{"compound": "Cs₄BiCl", "space_group": "No. 123", "method": "r²SCAN+rVV10", "mass density [g cm⁻³]": 3.92, "decomposition energy ΔEd (compound minus competing phases) [meV per atom]": 87, "E_coh [eV atom⁻¹]": 2.21}
{"compound": "K₂CuTaSe₄", "space_group": "No. 70", "method": "HSE06 hybrid DFT", "calculated min. direct gap [eV]": 2.69, "mass density [g cm⁻³]": 4.37, "decomposition energy ΔEd (compound minus competing phases) [meV per atom]": 13}
{"compound": "wurtzite AlN", "space_group": "P63mc", "method": "PBE0", "calculated direct gap Eg,dir [eV]": 6.284, "measured": "band gap 6.1 eV (wurtzite, 0 K)"}
{"compound": "ScWIr2B2", "space_group": "P-62m", "method": "r2SCAN meta-GGA", "mass density [g cm⁻³]": 14.30, "E_coh [eV atom⁻¹]": 7.18, "total DOS at the Fermi energy [per eV per atom]": 0.15}
{"compound": "Cs₂SnBr₃I₃", "space_group": "No. 160", "system": "-1% isotropic strain within the (112̄0) plane", "method": "HSE06@PBE", "calculated energy gap [eV]": 1.37, "measured": "unstrained Cs2SnBr3I3 (cubic, Fm-3m): band gap 1.43 eV"}
{"compound": "HfNiSi", "space_group": "F-43m", "system": "-2.25% biaxial strain in the (001) plane, other dimensions held", "method": "DFT (PBE)", "remark": "doubtful", "static εr": 23.7}
{"compound": "α′-Ag₃In", "space_group": "No. 221", "system": "-1% isotropic strain within the (001) plane", "method": "DFT (PBEsol)", "remark": "doubtful", "electronic DOS in a window of about ±0.2 eV centered on the Fermi energy [states/eV per atom]": 0.293}
{"compound": "ordered Cd₀.₅Zn₀.₅S", "space_group": "No. 115", "system": "cell parameters taken from CdZnSe₂", "method": "DFT (PBEsol)", "elastic tensor component C33 [GPa]": 59.34, "elastic tensor component C44 [GPa]": 31.69, "Hill-averaged Poisson ratio": 0.214, "longitudinal acoustic velocity (polycrystalline average) [km s⁻¹]": 4.106, "shear sound speed (polycrystalline) [km s⁻¹]": 2.477, "Debye temperature from elastic constants [K]": 278.7}
{"compound": "K₂Fe(CO₃)₂", "space_group": "No. 12", "method": "r²SCAN+U", "calculated energy gap [eV]": 3.12}
{"compound": "GaBNAs", "space_group": "No. 187", "method": "DFT-LDA", "lowest Γ-point phonon frequency excluding acoustic modes (imaginary reported as negative) [cm-1]": 30.79}
{"compound": "ullmannite-type IrSbS", "method": "r2SCAN meta-GGA", "mass density [g cm⁻³]": 10.26, "decomposition energy ΔEd (compound minus competing phases) [meV per atom]": -110, "E_coh [eV atom⁻¹]": 4.80, "measured": "density 10.5 g/cm³ (tolovkite, calculated from X-ray cell)"}
{"compound": "Au₃TlGe", "space_group": "No. 99", "method": "r2SCAN meta-GGA", "calculated energy gap [eV]": 0.00}
{"compound": "LiCrV₂O₄", "space_group": "No. 13", "method": "r²SCAN+U", "maximum atomic magnetic moment μ_max [Bohr magnetons]": 2.43, "Js [T]": 0.00, "energy change from FM to the most stable non-FM ordering [meV per magnetic atom]": -236}
{"compound": "Ba2OCl2", "space_group": "Ibam", "method": "r²SCAN+rVV10", "magnetic moment [μB/atom]": 0.00}
{"compound": "Hf₃N₂S", "space_group": "No. 187", "method": "r2SCAN meta-GGA", "calculated energy gap [eV]": 0.00}
{"compound": "ordered MgSi₀.₅Ge₀.₅O₃", "space_group": "No. 146", "method": "PET-OMat-S (machine-learned potential)", "lowest Γ-point phonon frequency excluding acoustic modes (imaginary reported as negative) [cm-1]": 227.7}
{"compound": "Ge2STe", "space_group": "R3m", "system": "+0.75% biaxial strain in the (0001) plane", "method": "DFT-LDA", "hole effective mass mh* harmonically averaged over directions [m_0]": 0.107, "strain energy Es [meV per atom]": 0.918, "average in-plane normal stress (+ tensile, − compressive) [GPa]": 0.871}
{"compound": "Lu₂NiPd", "space_group": "No. 225", "method": "r2SCAN meta-GGA", "mass density [g cm⁻³]": 11.35, "decomposition energy ΔEd (compound minus competing phases) [meV per atom]": 40, "E_coh [eV atom⁻¹]": 5.01, "total DOS at the Fermi energy [per eV per atom]": 0.58}
{"compound": "Ba(IO₃)₂ (barium iodate)", "space_group": "No. 8", "method": "optB86b-vdW", "mass density [g cm⁻³]": 4.88, "decomposition energy ΔEd (compound minus competing phases) [meV per atom]": 50, "measured": "Ba(IO3)2 (C2/c): density 5.23 g/cm³ (293 K)"}
{"compound": "Cu2SiS3", "space_group": "Imm2", "method": "HSE06 hybrid DFT", "calculated min. direct gap [eV]": 1.23, "mass density [g cm⁻³]": 3.91, "decomposition energy ΔEd (compound minus competing phases) [meV per atom]": 14, "measured": "Cu2SiS3 (Cc): band gap 2.56 eV (powder); Cu2SiS3 (wurtzite, P63mc): density 3.81 g/cm³ (high-temperature modification)"}
{"compound": "VTeSe", "space_group": "No. 11", "system": "double counting: fixed, kelvin: 600", "method": "PBEsol+DMFT at 600 K with a fixed double counting", "proportion of states on the magnetic ions at the poorer edge of the DMFT band gap, defined as 0 if the gap is absent or set by a broad band [%]": 0.0}
{"compound": "CaTl", "space_group": "No. 166", "method": "DFT-LDA", "cell volume per atom [Å³ per atom]": 26.5, "measured": "CaTl (Pm-3m): volume 28.47 Å³/atom (diffraction)"}
{"compound": "LaPd₇B₂", "space_group": "No. 187", "method": "DFT (PBEsol)", "cell volume per atom [Å³ per atom]": 17.9}
{"compound": "elpasolite Cs₂KCrF₆", "method": "r²SCAN+U", "remark": "the magnetic order is undecided", "magnetic moment [μB/atom]": 0.30}